DFT results

| Crystal | Space group | Case | Method | Remark | Result | experiment |
|---|---|---|---|---|---|---|
| interface of GaPSb (Sb content 18.75%) with AlAs grown on AlAs(110) | - | - | HSE06 + spin-orbit coupling | - | electron barrier from the first layer into the second -0.092 eV; hole barrier from the first layer into the second 0.588 eV; calculated first layer's gap 1.497 eV; calculated second layer's gap 1.992 eV | - |
| Hf2CH2 | P-3m1 | - | r²SCAN | - | resistivity at 300 K 7 μΩ cm | - |
| monoclinic CsO₈P₂Ta(001) surface | C2/m, No. 12 | terminated by half a plane of Cs over O, from the bulk band edges | HSE | - | surface ionization energy 6.7 eV | - |
| CuFe2InSe4 | I-42m | - | r2SCAN+U and PBEsol+U | - | static dielectric constant 12 | - |
| monoclinic Al₂CuPdTa₂ | C2/m, No. 12 | - | GGA-PBEsol | - | bulk modulus 191 GPa | - |
| nickeline (NiAs) | P63/mmc | - | r²SCAN | - | mean Bader basin volume (Ni) 10.9 Å³; mean Bader basin volume (As) 17.3 Å³ | - |
| rhombohedral Al₃PdZr₂ | R3̄m, No. 166 | +3% uniaxial deformation along [11̄00], cell otherwise fixed | EAM (force field) | doubtful: it relaxed to a cell whose proportions differ from the given one's by over 8% | lowest optical phonon at the zone centre (negative if imaginary) 74.11 cm⁻¹ | - |
| tetragonal OPb₂SnSr | P4/mmm, No. 123 | - | r²SCAN | - | volume 26 Å³/atom | - |
| hexagonal CaPt₃Sn₂ | P6/mmm, No. 191 | 119Sn Mössbauer spectrum | r²SCAN | - | isomer shift against CaSnO3 or SnO2 (Sn) 1.48 mm/s; quadrupole splitting (Sn) 1.25 mm/s; field gradient Vzz (Sn) -15.0 ×10²¹ V/m²; field gradient's asymmetry (Sn) 0.00 | - |
| Ag3Bi3TiS8 | R-3m | holes | HSE06 + spin-orbit coupling | - | Seebeck coefficient at 300 K (doping 1e+18 per cm³) 442 μV/K; Seebeck coefficient at 300 K (doping 1e+19 per cm³) 250 μV/K; Seebeck coefficient at 300 K (doping 1e+20 per cm³) 102 μV/K; Seebeck coefficient at 300 K (doping 1e+21 per cm³) 25 μV/K | - |
| orthorhombic C₂CoY | Amm2, No. 38 | - | r²SCAN | - | mean interband ε2 from 800 to 2500 nm 16 | - |
| rutile TiO2 | P42/mnm | Ir on Ti's site | DD-RSH-CAM | further charges may be stable | transition level above valence band (0/-1) 2.08 eV; transition level below conduction band (0/-1) 1.99 eV | - |
| orthorhombic Ba₄S₂Sb | Cmcm, No. 63 | - | HSE | - | calculated band gap 0.0 eV | - |
| melt-quenched amorphous Fe₀.₅₆Ni₀.₂Nb₀.₁₆Co₀.₀₈ | - | - | r²SCAN | a learned potential made the glass; some cells are partly ordered | density 8.24 g/cm³ | - |
| PdPt14Sb | Cmmm | - | r²SCAN | - | electrons per atom (filled shells, Pd 4d) 9.3; band centre from the Fermi level (filled shells, Pd 4d) -3.01 eV; electrons per atom (filled shells, Pt 5d) 8.9; band centre from the Fermi level (filled shells, Pt 5d) -3.31 eV; electrons per atom (filled shells, Sb 5s) 1.6; band centre from the Fermi level (filled shells, Sb 5s) -10.41 eV | - |
| triclinic As₂CuMg₂O₈ | P1̄, No. 2 | temp. 600 K | r²SCAN | - | cubic forces at classical thermal displacements percent of harmonic 23; four phonon percent of heat carrying phonons scattering 11; tunnelling percent of conductivity 11 | - |
| hexagonal C₂SbSnZr₄(112̄0) surface | P6̄m2, No. 187 | 5.1 Å thin film | LDA | doubtful | density of states within about 0.2 eV of the Fermi level 0.634 states/eV per atom | - |
| trigonal Cl₈CsCu₂Pu | P3̄m1, No. 164 | - | r2SCAN+rVV10 | - | states at Fermi level with spin-orbit coupling 0.87 per eV per atom | - |
| tetragonal Hf₂RhZr | P4/mmm, No. 123 | +1.6% [110] uniaxial strain | HSE | - | lowest optical phonon at the zone centre (negative if imaginary) 71.85 cm⁻¹ | - |
| monoclinic NiSbY₄ | P2₁/m, No. 11 | - | r²SCAN | - | net spin moment (with spin-orbit coupling) 0.79 μB per formula unit | - |
| triclinic C₁₈H₄₂B₂₀ | P1̄, No. 2 | - | r2SCAN+rVV10 shifted to the HSE06 gap | - | refractive index at 589 nm (at 51° from b) 1.69; refractive index at 589 nm (at 38° from a) 1.70; refractive index at 589 nm (at 31° from c) 1.86 | - |
| monoclinic potassium chlorate | - | - | r2SCANh | - | calculated least direct gap 6.94 eV | band gap = 8.0 eV (reflection and photoemission yield spectra) |
| tetragonal Mn₄Ta₅V | P4/mmm, No. 123 | - | r²SCAN | - | shear modulus 114 GPa; Young's modulus 294 GPa; Poisson ratio 0.29; density 13.5 g/cm³; hydrostatic bulk modulus 229 GPa; universal anisotropy index 0.27 | - |
| monoclinic As₄Ba₃Mo₂ | C2/c, No. 15 | - | r²SCAN | - | magnetic moment 0.0 μB/atom | - |